| compound | symmetry | expt. | functional | result |
|---|---|---|---|---|
| PbGeTeO6 | P312 | - | DFT-r2SCAN | volume 13.7 Å³ per atom |
| Mg2AsN3 | Cc | - | an optimally tuned hybrid (PBE-based, with a spin-orbit correction) | calculated excess of the least direct gap over the band gap, by the optimally tuned hybrid 0.00 eV |
| NiCoF4 | Cmmm | - | a learned potential, harmonic, on a structure that the potential relaxed and DFT didn't | lowest optical phonon at Γ (negative if imaginary) by a learned potential 66 cm⁻¹; highest phonon at Γ without the LO shift by a learned potential 538 cm⁻¹; lowest phonon among the waves that double the cell (negative if imaginary) by a learned potential 78 cm⁻¹; most imaginary phonon (negative, or 0 if there is none) by a learned potential 0 cm⁻¹; top of the phonon spectrum by a learned potential 542 cm⁻¹; mean phonon frequency by a learned potential 287 cm⁻¹ |
| B1 LiH | - | volume 8.45 Å³/atom (diffraction) | r2SCAN+rVV10 | volume 8.0 Å³ per atom |